DFT results

Crystal & Space group & System & Theory & Mean atomic volume [Å³/atom] & experiment \\
\hline
hexagonal Nb4SiC2As & P-6m2 & - & r²SCAN & 14 & - \\
monoclinic Be2Si2Bi3Sb & C2 & - & r2SCAN50+SOC & 25 & - \\
orthorhombic NiAg8In5 & Amm2 & at 10 GPa & PET-OMAD-S (machine-learned potential) & 16 & - \\
hexagonal Zr6AlAs2 & P-62m & - & r²SCAN & 20 & - \\
wurtzite zinc telluride & P6_3mc & - & bond-order (force field) & 27 & volume 27.59 Å³/atom (diffraction) \\
ZrNb2Al & Cmcm & - & r²SCAN & 19 & - \\
orthorhombic Sc2IrAgAl4 & Amm2 & - & SevenNet-0 (machine-learned potential) & 18 & - \\
PbSc2O4 & Pnma & - & B3LYP & 13 & - \\
tetragonal TlICl & I4/mmm & - & r2SCAN+rVV10 & 36 & - \\
orthorhombic Sr4Pd8Bi3Sb & Fmm2 & under biaxial strain of -3% in the (010) plane & PET-OMAD-S (machine-learned potential) & 23 & - \\
orthorhombic Ta4Ga3Al & Pmm2 & +1% axial strain in the [001] direction & r²SCAN & 16 & - \\
monoclinic ZnAgGaTe3 & Cm & - & LDA & 29 & - \\
trigonal Cd6Zn2SSe7 & P3m1 & under biaxial strain of +4.5% in the (0001) plane & PBEsol & 28 & - \\
BaPb3S4 & Cmmm & - & AM05 & 28 & - \\
hexagonal VNiGa & P6_3/mmc & - & PBEsol & 12 & - \\
orthorhombic Ti6WFe5 & Immm & - & r²SCAN & 14 & - \\
monoclinic Si5GeSb8 & Cc & - & PBEsol & 28 & - \\
rhombohedral YMgZr2Ir4 & R-3m & - & r²SCAN & 18 & - \\
tetragonal AgSn5Sb4 & I4/mmm & - & r2SCAN+rVV10 & 27 & - \\
monoclinic HfP2Se7 & C2 & - & r2SCAN+rVV10 & 30 & - \\
orthorhombic ZrTaNb2Co2 & Fmm2 & - & r²SCAN & 16 & - \\
cubic AgAl & Fd-3m & - & PBEsol & 16 & AgAl (R-3m): volume 17.18 Å³/atom (diffraction) \\
cubic Ba3SiO5 (tribarium silicate) & P-43m & - & r²SCAN & 18 & Ba3SiO5 (I4/mcm): volume 16.62 Å³/atom (diffraction) \\
tetragonal YCu2Si2 & I4/mmm & - & r²SCAN & 16 & - \\